formula	symmetry	system	functional	result	expt.
NiTa7	Im-3m	-	PBEsol+DMFT	electronic heat capacity coefficient γ 22.400 mJ/(mol K²)	-
B3Ru2Sc	Cmcm	-	DFT (r2SCAN)	energy above hull 13 meV/atom; cohesive energy 6.54 eV/atom; states at Fermi level 0.25 per eV per atom; unenhanced Sommerfeld coefficient 3.48 mJ/(mol K²); density 7.35 g/cm³	-
Y6AuZn2	Immm	-	DFT (r2SCAN)	energy above hull 69 meV/atom; cohesive energy 3.80 eV/atom; states at Fermi level 0.86 per eV per atom; unenhanced Sommerfeld coefficient 18.27 mJ/(mol K²); density 6.04 g/cm³; formation energy with spin-orbit coupling -0.359 eV/atom	-
fcc Pb	-	-	PET-OMAD-S (machine-learned potential)	mean linear thermal expansion coefficient at 300 K 31.66 10⁻⁶/K; mean Grüneisen parameter at 300 K 2.692; heat capacity at constant pressure at 300 K 26.75 J/(mol K); entropy at 298.15 K 65.16 J/(mol K)	linear thermal expansion coefficient = 29 10⁻⁶/K (293 K, selected literature value), Grüneisen parameter = 2.73 (fcc), heat capacity = 26 J/(mol K) (fcc), standard entropy = 15.5 cal/(mol K) (298 K, heat capacity integration)
CaPd3Sc2	P4/mmm	-	DFT (r2SCAN)	energy above hull 0.0 meV/atom; cohesive energy 4.59 eV/atom; states at Fermi level 0.57 per eV per atom; unenhanced Sommerfeld coefficient 8.04 mJ/(mol K²); density 6.49 g/cm³	-
Rh2Sc3(0001) surface	P-3m1	film 5.5 angstroms in thickness	PBEsol+DMFT	electronic heat capacity coefficient γ 9.160 mJ/(mol K²)	-
CoFeGaV	P42/mmc	-	PBEsol+DMFT	electronic heat capacity coefficient γ 16.648 mJ/(mol K²)	-
AlCuPt6	P4/mmm	-	DFT (r2SCAN)	energy above hull 25 meV/atom; cohesive energy 5.61 eV/atom; states at Fermi level 0.95 per eV per atom; unenhanced Sommerfeld coefficient 17.92 mJ/(mol K²); density 17.95 g/cm³; formation energy with spin-orbit coupling -0.393 eV/atom	-